Task: estimate the DFT-r2SCAN result for the Pt-Cu-Zn compound Pt7Cu2Zn11 in P4/mmm.
Answer: magnetic moment 0.00 μB/atom

Task: estimate the DFT-r2SCAN result for Ti3Si2 (titanium silicide) in P4/mbm.
Answer: bare conduction-electron plasma energy E_p 3.46 eV, minimum unscreened plasma energy over polarizations 2.94 eV, lowest plasmon frequency 18.55 eV, solar absorptance of an opaque sample 47 %, light transmittance τ_v of a 10 nm layer 27 % and spectral width of the hyperbolic regime 0.00 eV

Task: estimate the r²SCAN shifted to the HSE06 gap result for CaBi4O9 (calcium bismuth oxide) in P2/c.
Answer: calculated excess of the optical onset over the energy gap 0.26 eV, optical absorption edge at 10 μm⁻¹ (direct transitions only) 2.61 eV, absorption coefficient at 589 nm from direct transitions 0.00 per μm and η_max of an ideal 0.5 μm thick solar cell (direct transitions only) 12.1 %

Q: What does DFT-HSE06 give for MgAuF6 (magnesium gold fluoride) in R-3?
A: The ion-clamped dielectric constant is 2.80, the refr. index is 1.67, the optical anisotropy Δn is 0.025, the below-gap reflectance is 0.064 and the electronic part of the polarisability (α_el) is 9.10 Å³ per formula unit.

Q: What does r²SCAN+rVV10 give for NaLi2InBr6 (sodium lithium indium bromide) in R3?
A: The convex hull distance ΔE_hull is 20 meV atom⁻¹, the cohesive energy is 3.03 eV per atom and the density is 4.06 g/cc.

Q: What does DFT-r2SCAN give for the Ca-Ag-Au compound Ca2Ag2Au3 in C2/m?
A: The Re ε_r at 633 nm wavelength is -12 and the absorptive part ε_2 of the complex permittivity for 633 nm light is 11.

Task: estimate the r²SCAN+rVV10 result for Rb2PaSnTe4 (rubidium protactinium tin telluride) in P2/m.
Answer: cohesive energy 3.76 eV per atom, density 5.60 g/cc and spin-orbit-corrected formation energy per atom -0.998 eV per atom

Task: estimate the r²SCAN+rVV10 result for I-4 ZnIn2Te4(100) on I4/mcm SrS2(001).
Answer: work of separation 1.01 J/m2, shortest film–substrate distance 2.30 Å and interface dipole Δ -0.194 eV

Q: What does DFT-PBEsol give for the V-Au compound VAu4 in C2/m (-2.4% biaxial strain in the (001) plane)?
A: The N(E) within ~0.4 eV of E_F is 0.753 states/eV per atom, the largest single-site spin moment (m_max) is 1.960 μ_B, the ΔE vs. the undeformed cell is 11.27 meV atom⁻¹ and the mean in-plane stress σ_∥ (positive = tensile) is -4.497 GPa.
Experiment gives unstrained VAu4 (I4/m) an ordered moment of 1 μB (for V, pulsed-field magnetization).

Q: What does DFT-HSE06 give for substitutional scandium on the hafnium site next to substitutional titanium on the hafnium site in HfO2 (hafnium oxide) in Pca21 (remark: the host may rearrange around Sc_Hf–Ti_Hf(+1); the host may rearrange around Sc_Hf–Ti_Hf(+2))?
A: The trap level E_t − E_v (2+/+) is 0.39 eV and the trap depth E_c − E_t (2+/+) is 5.70 eV.

Task: estimate the vdW-DF2 result for Rb3SbSe4 in I-43m (remark: doubtful).
Answer: average electron effective mass 0.79 mₑ

Task: estimate the DFT-r2SCAN result for Ra3Cu2H8 in R-3m.
Answer: convex hull distance ΔE_hull 0.0 meV atom⁻¹, cohesive energy 2.78 eV per atom, density 6.58 g/cc and spin-orbit-corrected formation energy per atom -0.405 eV per atom